{"compound": "ScTi3Bi2P2", "space_group": "P3m1", "system": "P3m1 order with 26% unlike pairs", "method": "PET-OMAD-S (machine-learned potential)", "V/N [Å³/atom]": 19.0}
{"compound": "Y2Ti2O7", "space_group": "C2/m", "method": "r²SCAN", "calculated dE_g^dir/d ln V [eV]": -3.26, "modulus of hydrostatic compression [GPa]": 125, "experiment": "Y2Ti2O7 (Fd-3m): bulk modulus = 170.7 GPa (single crystal, resonant ultrasound spectroscopy)"}
{"compound": "ZrTiCu", "space_group": "P4/nmm, No. 129", "system": "vanadium dopant on a Ti site, 1-in-8 replacement", "method": "r2SCAN+rVV10+SOC", "electronic density of states near the Fermi level (within about 0.4 eV) [states/eV per atom]": 0.775}
{"compound": "Sc4AuGeC", "space_group": "Cmcm, No. 63", "method": "r²SCAN", "L* (CIELAB colour)": 76, "CIE a*": -5, "CIE 1976 b* coordinate": 6, "colour coordinate C* (CIELAB)": 8}
{"compound": "ZnCrP2O7", "space_group": "P21/c, No. 14", "method": "r2SCAN+U", "O 2p orbital occupancy per atom": 4.9, "barycentre of the filled part of the O 2p band referenced to the valence band edge Ev [eV]": -5.66}
{"compound": "CoSnS", "space_group": "P21/c, No. 14", "method": "r2SCAN shifted to the HSE06 gap", "refractive index extrapolated to infinite wavelength": 4.97, "electronic dielectric constant": 24.7, "index of refraction at 589 nm": 4.33, "birefringence Δn at long wavelengths": 0.181, "birefringence Δn at 589 nm": 0.192, "energy at which direct absorption first reaches 1 per micrometre [eV]": 0.77}
{"compound": "FeNiRh", "space_group": "I4mm, No. 107", "method": "r²SCAN", "partial DOS of Fe 3d states at EF per eV and Fe atom": 0.44, "partial DOS of Ni 3d states at EF per eV and Ni atom": 1.57, "partial DOS of Rh 4d states at EF per eV and Rh atom": 0.71}
{"compound": "BaMg3", "space_group": "Cmcm", "method": "r²SCAN", "11 component of the elastic stiffness tensor in Voigt notation [GPa]": 43.1, "12 component of the elastic stiffness tensor in Voigt notation [GPa]": 14.4, "13 component of the elastic stiffness tensor in Voigt notation [GPa]": 21.1, "22 component of the elastic stiffness tensor in Voigt notation [GPa]": 34.4, "23 component of the elastic stiffness tensor in Voigt notation [GPa]": 11.8, "33 component of the elastic stiffness tensor in Voigt notation [GPa]": 38.1}